DFT results

Crystal, Space group, Case, Method, Remark, Result, experiment
Hf3Ag4, I4/mmm, -, r2SCAN, -, Hf 5d partial density of states at the Fermi level per eV per Hf atom 0.49; Ag 4d partial density of states at the Fermi level per eV per Ag atom 0.026, -
Ag3GeF7, "Cm, monoclinic", holes, HSE06 with spin–orbit coupling, "The holes are so heavy that they may hop rather than move in bands, which the calculation assumes", 300 K Seebeck coefficient when doped to 1e+18 carriers per cubic centimeter 740 μV K⁻¹; 300 K Seebeck coefficient when doped to 1e+19 carriers per cubic centimeter 542 μV K⁻¹; 300 K Seebeck coefficient when doped to 1e+20 carriers per cubic centimeter 345 μV K⁻¹; 300 K Seebeck coefficient when doped to 1e+21 carriers per cubic centimeter 158 μV K⁻¹, -
orthorhombic plumbous bromide, -, interstitial hydrogen atom (H_i), "r2SCAN+rVV10, against HSE06's band edges", -, "trap depth of the deepest defect level, relative to the nearest band edge 1.61 eV; donor ionisation energy (E_C − E_D) 1.61 eV; acceptor level position above E_v 2.45 eV; ΔE_form(H_i, q = +1) at the VBM -0.44 eV", -
CaMn5Al7, "Imm2, orthorhombic", -, r2SCAN, -, formation enthalpy -0.25 eV/atom, -
GaP (gallium monophosphide), "P-6m2, hexagonal", -, PBEsol, -, formation enthalpy 0.08 eV/atom, "GaP (F-43m): formation enthalpy = -103 kJ/mol (from red phosphorus, at 298 K, by solution calorimetry in liquid tin)"
Hf2CoCuGe2, "P3m1, trigonal", -, r2SCAN, -, ρλ figure of merit along the worst transport axis 204 ×10⁻¹⁶ Ω m², -
PdAuAl4, P4/mmm, -, r2SCAN, -, Fermi-level DOS including spin-orbit effects 0.35 per eV per atom, -
Mg3S2Te, P-3m1, -, optPBE-vdW, -, calculated direct band gap 0.995 eV, -